Benchmark for rhombohedral Al4C3 (R-3m)

### Highest zone-center phonon (calculated without LO-TO splitting)
| source | value | notes |
|---|---|---|
| vdW-DF | 836.4 cm⁻¹ | calculated |
| hybrid DFT (HSE06) | 890.3 cm⁻¹ | calculated |
| MACE-MPA-0 (machine-learned potential) | 767.7 cm⁻¹ | calculated |
| PET-OMat-S (machine-learned potential) | 823.8 cm⁻¹ | calculated |
| PET-MAD-S 1.6+D3(BJ) (machine-learned potential) | 883.5 cm⁻¹ | calculated |
| DFT (LDA) | 880.2 cm⁻¹ | calculated |
| MACE-MPA-0+D3(BJ) (machine-learned potential) | 798.1 cm⁻¹ | calculated |
| SevenNet-l3i5 (machine-learned potential) | 823.6 cm⁻¹ | calculated |
| revPBE | 845.1 cm⁻¹ | calculated |
| CHGNet 0.3.0 (machine-learned potential) | 693.1 cm⁻¹ | calculated |
| DFT-PBE | 844.6 cm⁻¹ | calculated |
| PBEsol0 | 900.8 cm⁻¹ | calculated |
| DFT (r2SCAN) | 883.5 cm⁻¹ | calculated |
| DFT-PBEsol | 857.6 cm⁻¹ | calculated |
| measured | 864 cm⁻¹ | the highest of six Raman-active modes, at room temperature, by Raman spectroscopy, on a powder |
| measured | 864.4 cm⁻¹ | powder, Raman |

### Volume
| source | value | notes |
|---|---|---|
| r2SCANh | 11.4 Å³/atom | calculated |
| DFT-PBE | 11.65 Å³/atom | calculated |
| hybrid DFT (HSE06) | 11.42 Å³/atom | calculated |
| PBE+D3(BJ) | 11.26 Å³/atom | calculated |
| DFT-PBEsol | 11.48 Å³/atom | calculated |
| PBE0 | 11.41 Å³/atom | calculated |
| r2SCAN-L | 11.38 Å³/atom | calculated |
| PET-MAD-S 1.6 (machine-learned potential) | 11.53 Å³/atom | calculated |
| r2SCAN+rVV10 | 11.42 Å³/atom | calculated |
| PET-MAD-S 1.6+D3(BJ) (machine-learned potential) | 11.38 Å³/atom | calculated |
| revTPSS | 11.51 Å³/atom | calculated |
| vdW-DF | 11.97 Å³/atom | calculated |
| DFT (LDA) | 11.2 Å³/atom | calculated |
| DFT (r2SCAN) | 11.45 Å³/atom | calculated |
| measured | 11.42 Å³/atom | diffraction |

### Lattice constant a
| source | value | notes |
|---|---|---|
| DFT-PBEsol | 3.339 Å | calculated |
| DFT (LDA) | 3.312 Å | calculated |
| DFT-PBE | 3.354 Å | calculated |
| hybrid DFT (HSE06) | 3.331 Å | calculated |
| DFT (r2SCAN) | 3.334 Å | calculated |
| measured | 3.32 Å | D7_1 |
| measured | 3.338 Å | D7_1 |

### Entropy at 300 K
| source | value | notes |
|---|---|---|
| DFT-PBEsol | 88.76 J/(K mol Al4C3) | calculated |
| PET-OMAD-S (machine-learned potential) | 91.7 J/(K mol Al4C3) | calculated |
| measured | 89 J/(mol K) | standard entropy, 298 K |

### Formation energy
| source | value | notes |
|---|---|---|
| DFT-PBE | -0.145 eV/atom | calculated |
| DFT (r2SCAN) | -0.22 eV/atom | calculated |
| DFT-PBEsol | -0.114 eV/atom | calculated |
| r2SCAN+D4 | -0.226 eV/atom | calculated |
| r2SCANh | -0.237 eV/atom | calculated |
| SevenNet-0+D3(BJ) (machine-learned potential) | -0.15 eV/atom | calculated |
| PET-OMAD-S+D3(BJ) (machine-learned potential) | -0.095 eV/atom | calculated |
| HSEsol | -0.183 eV/atom | calculated |
| hybrid DFT (HSE06) | -0.177 eV/atom | calculated |
| AM05 | -0.02 eV/atom | calculated |
| r2SCAN+rVV10 | -0.225 eV/atom | calculated |
| r2SCAN+D3(BJ)-ATM | -0.269 eV/atom | calculated |
| DFT (LDA) | -0.14 eV/atom | calculated |
| PBE0 | -0.192 eV/atom | calculated |
| measured | -209 kJ/mol, or -0.309 eV/atom | formation enthalpy, 298 K |
| measured | -223.4 kJ/mol, or -0.3308 eV/atom | formation enthalpy, powder, 298.15 K, oxygen bomb combustion calorimetry |
| measured | -207 kJ/mol, or -0.307 eV per atom | formation enthalpy, at 298 K, by solution calorimetry |
| measured | -50 kcal/mol, or -0.31 eV/atom | formation enthalpy |

### Density
| source | value | notes |
|---|---|---|
| DFT (r2SCAN) | 2.98 g/cm³ | calculated |
| revTPSS | 2.97 g/cm³ | calculated |
| hybrid DFT (HSE06) | 2.99 g/cm³ | calculated |
| r2SCANh | 3 g/cm³ | calculated |
| r2SCAN+D4 | 3 g/cm³ | calculated |
| rev-vdW-DF2 | 2.95 g/cm³ | calculated |
| PBE0 | 2.99 g/cm³ | calculated |
| HSE06+D3 | 3.07 g/cm³ | calculated |
| HSEsol | 3.02 g/cm³ | calculated |
| DFT-PBEsol | 2.973 g/cm³ | calculated |
| DFT (LDA) | 3.048 g/cm³ | calculated |
| DFT-PBE | 2.93 g/cm³ | calculated |
| r2SCAN+rVV10 | 2.99 g/cm³ | calculated |
| measured | 2.99 g/cm³ | theoretical density |

### Lattice constant c
| source | value | notes |
|---|---|---|
| DFT-PBEsol | 24.99 Å | calculated |
| DFT-PBE | 25.12 Å | calculated |
| hybrid DFT (HSE06) | 24.94 Å | calculated |
| DFT (LDA) | 24.77 Å | calculated |
| DFT (r2SCAN) | 24.92 Å | calculated |
| measured | 24.989 Å | X-ray diffraction |
| measured | 24.98 Å | D7_1 type |
| measured | 24.89 Å | 9R, X-ray diffraction |
| measured | 24.94 Å | D71 |

### Bulk modulus
| source | value | notes |
|---|---|---|
| DFT-PBEsol | 165.5 GPa | calculated |
| DFT (r2SCAN) | 171 GPa | calculated |
| r2SCAN+D4 | 174 GPa | calculated |
| SevenNet-0 (machine-learned potential) | 158.2 GPa | calculated |
| DFT-PBE | 159 GPa | calculated |
| r2SCAN+rVV10 | 173 GPa | calculated |
| PET-OMAD-S (machine-learned potential) | 161.6 GPa | calculated |
| measured | 233 GPa | - |

### Heat capacity at 300 K
| source | value | notes |
|---|---|---|
| first-order quasi-harmonic phonons in HSE06 (with r2SCAN's k-mesh correction) | 115.5 J/(K mol Al4C3) | calculated |
| DFT (r2SCAN) | 116.2 J/(K mol Al4C3) | calculated |
| PET-OMAD-S (machine-learned potential) | 118.4 J/(K mol Al4C3) | calculated |
| DFT-PBEsol | 117 J/(K mol Al4C3) | calculated |
| measured | 116.8 J/(mol K) | heat capacity, powder, 298.15 K, adiabatic calorimetry |
| measured | 116.1 J/(mol K) | heat capacity, 298.15 K |
| measured | 116.8 J/(mol K) | heat capacity, 298 K |

### Band gap
| source | value | notes |
|---|---|---|
| evGW0 | 2.46 eV | calculated |
| GW (G0W0@PBE) | 2.10 eV | calculated |
| r2SCAN0 | 3.14 eV | calculated |
| GW (G0W0@r2SCAN) | 2.40 eV | calculated |
| RS-DDH | 2.17 eV | calculated |
| QSGW with the vertex | 2.64 eV | calculated |
| optB86b-vdW | 1.37 eV | calculated |
| DFT-PBE | 1.32 eV | calculated |
| LAK | 1.95 eV | calculated |
| mBJ | 2.01 eV | calculated |
| rVV10 | 1.46 eV | calculated |
| GW (G0W0@PBEsol) | 2.12 eV | calculated |
| DFT (LDA) | 1.31 eV | calculated |
| DFT (r2SCAN) | 1.69 eV | calculated |
| measured | 2.0 eV | approximate value |
| measured | 2.3 eV | single crystal, optical absorption |
| measured | 3.0 eV | approximate value |